Q: What does r2SCAN+rVV10 give for defect stannite In2ZnSe4?
A: The formation enthalpy is -0.74 eV/atom.

Q: What does r²SCAN give for LaMg2Pd (space group Cmcm)?
A: The ρ_calc is 5.13 g cm⁻³, the energy relative to competing phases is -29 meV atom⁻¹, the atomization energy per atom is 3.40 eV/atom and the Fermi-level density of states is 0.52 per eV per atom.

Q: What does r²SCAN give for nitratine (NaNO3) (space group R-3c) (at 2.5 GPa)?
A: The computed minimum direct energy gap is 3.892 eV.

Q: What does PBE0 give for rhombohedral TiZnO3 (space group R-3, no. 148) (on the lattice of CdTiO3)?
A: The computed minimum direct energy gap is 5.470 eV.
Measurements on unstrained TiZnO3 (R-3) find a band gap of 3.06 eV.

Q: What does r²SCAN give for tetragonal AlCuTi (space group I4mm, no. 107)?
A: The lowest Γ-point phonon frequency excluding acoustic modes (imaginary reported as negative) is 188.9 cm-1.

Q: What does r2SCAN solubility by mass action in a pair-diffusion simulation give for boron-doped silicon (4×10¹⁸ cm⁻³) topped by 35 nm doped with phosphorus to 4×10²⁰ cm⁻³, after a drive-in of 0.001 s at 1220 °C?
A: The active dopant conc. (surface) is 28.8 10¹⁹ cm⁻³.

Q: What does r2SCAN with the coupling to phonons give for cubic CdBa (space group Pm-3m, no. 221)?
A: The Sommerfeld constant γ from r2SCAN is 4.81 mJ/(mol K²).

Q: What does r²SCAN give for tetragonal BiOCl (space group P4/ncc, no. 130)?
A: The ρ_calc is 6.56 g cm⁻³, the energy relative to competing phases is 19 meV atom⁻¹ and the atomization energy per atom is 3.54 eV/atom.
In the lab, BiOCl (tetragonal, P4/nmm) shows a density of 7.72 g/cm³ (298 K).

Task: estimate the r²SCAN result for perovskite TiCaO3 (space group Pnma, no. 62).
Answer: formation enthalpy -3.45 eV/atom
In the lab, it shows a formation enthalpy of -1661 kJ/mol (298 K, Kubaschewski's thermochemical tables).

Task: estimate the GGA-PBE result for monoclinic MgS2O7 (space group P21, no. 4).
Answer: net spin moment 0.00 Bohr magnetons per atom

Task: estimate the r2SCAN+rVV10 result for orthorhombic VNbO4 (space group P212121, no. 19).
Answer: formation enthalpy -2.83 eV/atom

Task: estimate the HSE06 result for trigonal Th2CN4 (space group P-3m1, no. 164).
Answer: computed smallest direct gap 3.14 eV and computed fundamental gap including spin–orbit effects 3.08 eV

Task: estimate the r²SCAN result for orthorhombic NiSi3P3 (space group Imm2, no. 44).
Answer: ρ_calc 3.18 g cm⁻³, atomization energy per atom 4.37 eV/atom and Fermi-level density of states 0.215 per eV per atom

Q: What does GGA-PBE give for monoclinic MnSbO3 (space group C2/c, no. 15)?
A: The ρ_calc is 5.78 g cm⁻³, the energy relative to competing phases is 92 meV atom⁻¹, the atomization energy per atom is 4.57 eV/atom and the Fermi-level density of states is 0.11 per eV per atom.

Q: What does r2SCAN+rVV10 give for CsAg (space group Pm-3m)?
A: The net spin moment is 0.00 Bohr magnetons per atom.

Q: What does r²SCAN give for rhombohedral Si2CO6 (space group R-3m, no. 166)?
A: The ρ_calc is 2.62 g cm⁻³, the energy relative to competing phases is 79 meV atom⁻¹ and the atomization energy per atom is 6.17 eV/atom.

Task: estimate the GGA-PBE result for tetragonal WTaTi2N2 (space group P4mm, no. 99).
Answer: volume per atom 12.5 Å^3/atom

Task: estimate the HSE06 result for orthorhombic CdNa4O3 (space group Imm2, no. 44).
Answer: computed VBM–CBM gap 2.62 eV

Q: What does r²SCAN give for trigonal MnNa8O (space group P-3m1, no. 164)?
A: The net spin moment is 0.00 Bohr magnetons per atom.

Q: What does GGA-PBEsol give for Ca2MgHg (space group Fm-3m)?
A: The net spin moment is 0.00 Bohr magnetons per atom.

Q: What does LDA give for trigonal AlYN2 (space group P3m1, no. 156) (+1% biaxial strain in the (0001) plane)?
A: The harmonic average of the effective mass of holes over crystal directions is 2.603 mₑ, the E(ε) − E(0) is 1.313 meV atom⁻¹ and the average in-plane stress (tensile positive) is 1.598 GPa.

Task: estimate the HSE06+D3 result for cubic MgLiSb (space group F-43m, no. 216).
Answer: net spin moment 0.00 Bohr magnetons per atom

Task: estimate the PET-OMAD-S (machine-learned potential) result for Ag3Pt (space group Pm-3m).
Answer: VRH shear modulus G 43.09 GPa, E_Hill 117.6 GPa, highest zone-center phonon frequency of the computed cell 187.4 cm-1, ΔH_mix from the Fm-3m end members Pt and Ag 22.27 meV atom⁻¹, Hill-averaged Poisson ratio 0.364 and longitudinal sound velocity v_l (polycrystalline) 3.882 km s⁻¹

Task: estimate the r2SCAN+rVV10 result for trigonal Si3As2PCl3 (space group P31m, no. 157).
Answer: CBM effective mass 0.32 mₑ

Q: What does r²SCAN give for Ca2ThSi6 (space group P-3m1)?
A: The ρ_calc is 3.97 g cm⁻³, the energy relative to competing phases is 55 meV atom⁻¹, the atomization energy per atom is 4.68 eV/atom and the Fermi-level density of states is 0.31 per eV per atom.

Q: What does r²SCAN give for orthorhombic Cs2Te5 (space group Cmcm, no. 63)?
A: The formation enthalpy is -0.69 eV/atom.

Q: What does HSE06+D3 give for monoclinic Li2CO3?
A: The formation enthalpy is -2.02 eV/atom.
Experiment gives Li2CO3 (C2/c) a formation enthalpy of -1215.9 kJ/mol, or -2.1003 eV/atom (298 K).

Q: What does r²SCAN give for hexagonal Ga2Dy2As (space group P63/mmc, no. 194)?
A: The volume per atom is 22.1 Å^3/atom.

Q: What does r2SCAN+rVV10 give for NbRuGe2 (space group I-4m2) (remark: doubtful: it includes the strain energy of another functional's geometry)?
A: The formation enthalpy is -0.06 eV/atom.

Q: What does PET-OMat-S (machine-learned potential) give for zincblende CdSe (at 3 GPa)?
A: The volume per atom is 28.2 Å^3/atom.
Measurements on CdSe (P63mc) at ambient pressure find a volume of 28.05 Å³/atom (diffraction).

Q: What does vdW-DF-cx give for orthorhombic InK2Br3 (space group Cmcm, no. 63)?
A: The volume per atom is 34.2 Å^3/atom.

Task: estimate the LDA result for HfN on 2.1 nm HfO2 and 0.5 nm SiO2, oxygen plane with 2 N.
Answer: threshold voltage -0.0497 V, log10 of the gate leakage J_leak -2.52 A/cm², 2D carrier density in the channel 13.6 10¹²/cm², effective work function φ_eff 4.15 eV and work of separation per unit area 6.46 J m⁻²